La$_{3}$Co$_{2}$ in R$\bar{3}$c by DFT-r2SCAN → Re ε$_{r}$ at 633 nm wavelength -0.01, absorptive part ε$_{2}$ of the complex permittivity for 633 nm light 25
CoRhAs in Pnma by DFT-r2SCAN → volume per atom 12.9 Å³ per atom [measured: volume = 12.99 Å³/atom (diffraction)]
sulfur in C2/c, pressure: 6 GPa by r2SCAN+D3(BJ) → CBM effective mass 0.66 mₑ
palladium trifluoride in R$\bar{3}$c, F 1s core electrons, reference: LiF, in space group 225 by DFT-r2SCAN → core-level shift 0.87 eV, ΔBE (initial-state contribution) 3.89 eV, final-state contribution to the core-level shift -3.03 eV
K$_{3}$Ti$_{2}$Br$_{9}$ in P2$_{1}$ by r2SCAN+U+rVV10 → energy offset ΔE to the next same-spin valence band 0.06 eV
MgAuSb in F$\bar{4}$3m by DFT-r2SCAN → density of states at the Fermi energy 0.13 per eV per atom
Y$_{5}$Ge$_{3}$(10$\bar{1}$0) (P6$_{3}$/mcm) on top of chromium disilicide (10$\bar{1}$0) (P6$_{2}$22) by r2SCAN+rVV10 → closest atomic contact across the interface 2.46 Å
K$_{4}$BaH$_{6}$ in Cmcm by DFT-r2SCAN → effective hole mass parallel to a 2.9 mₑ, c-axis hole mass m$_{h}$,c 4.5 mₑ, m$_{h}$* along b 15 mₑ
Li$_{4}$PdSnO$_{6}$ in C2 by DFT-r2SCAN → second-order elastic constant C$_{11}$ 239 GPa, second-order elastic constant C$_{12}$ 72.6 GPa, second-order elastic constant C$_{13}$ 45.3 GPa, second-order elastic constant C$_{22}$ 218 GPa, second-order elastic constant C$_{23}$ 41.7 GPa, second-order elastic constant C$_{33}$ 183 GPa
bismuth antimonide in P2/m by r2SCAN+rVV10 → Re ε$_{r}$ at 633 nm wavelength -7.3, absorptive part ε$_{2}$ of the complex permittivity for 633 nm light 43
praseodymium dihydride in Fm$\bar{3}$m by DFT-r2SCAN → E$_{form}$ -0.72 eV atom⁻¹ [measured: formation enthalpy = -49.8 kcal/mol (from dissociation pressures)]
TlC$_{3}$H$_{2}$Se in P$\bar{1}$ by HSE06 + SOC → intrinsic conductivity per unit relaxation time (σ/τ) along the best-conducting principal axis at T = 900 K 0.00017 ×10¹⁸ per Ω m s, undoped electrical conductivity over relaxation time along the second principal axis at 900 K 0.00015 ×10¹⁸ per Ω m s, intrinsic conductivity per relaxation time σ/τ at 900 K along the least conductive axis 3e-05 ×10¹⁸ per Ω m s
Cu$_{2}$BeBr$_{4}$ in I$\bar{4}$2m by DFT-HSE06 → calculated direct gap E$_{g}$^dir 3.62 eV, calculated band gap with SOC 3.60 eV
thorium nitride fluoride in R$\bar{3}$m, at a temperature of 300 K by DFT-r2SCAN → size of cubic forces relative to harmonic forces in per cent for classical thermal motion 12, four-phonon percentage of the total scattering rate of heat-carrying phonons 4, wave-like tunneling share of κ$_{L}$ in percent 2
strontium titanate/calcium stannate interface, (001) orientation, at the in-plane lattice constant of SrTiO$_{3}$ by a dielectric-dependent hybrid + SOC (remark: this method failed a lab check: barrier for electrons) → conduction band step from SrTiO$_{3}$ to CaSnO$_{3}$ 0.633 eV
Hf$_{2}$Pd$_{8}$P in Immm by DFT-r2SCAN → CIE L* 75, a* -2, yellowness (b*) -3, C*$_{ab}$ 3
Al$_{1.75}$Sc$_{0.25}$O$_{3}$ in R$\bar{3}$c, chemically disordered alloy by DFT-HSE06 → calculated bandgap 6.87 eV
antiperovskite Mg$_{3}$NAs, pressure: 5 GPa by DFT-r2SCAN → calculated E$_{g}$ (direct) 2.044 eV
Pr3AsO6 in Cmc21, (131) surface by DFT-r2SCAN → surface formation energy 0.87 J m-2
LaPdZnGe$_{2}$ in I$\bar{4}$m2, ε$_{biax}$ = +2% in the (110) plane by DFT-HSE06 → calculated bandgap 0.00 eV
orthorhombic sodium tetrafluoroborate, (100) surface, 3.4 Å thick film by optB88-vdW → surface formation energy 0.26 J m-2
A15 tungsten, substitutional lanthanum atom ($\mathrm{La_{W}}$) (14-fold site), site fraction 1/32 by DFT-HSE06 (remark: doubtful) → ΔE$_{sub}$ 5.28 eV
Ba$_{3}$Cr$_{2}$TaO$_{9}$ in Ama2 by r2SCAN+U → shear modulus of elasticity 85.2 GPa, E 215 GPa, Poisson ratio 0.26, density 7.02 g/cm^3, bulk modulus 148 GPa, universal anisotropy index A^U 0.09
fergusonite LaNbO4 in C2/c, Zr on La's site, in the growth that favours it most by r2SCAN with HSE06 band edges (remark: further charges may be stable) → defect formation enthalpy with the Fermi energy at midgap -0.25 eV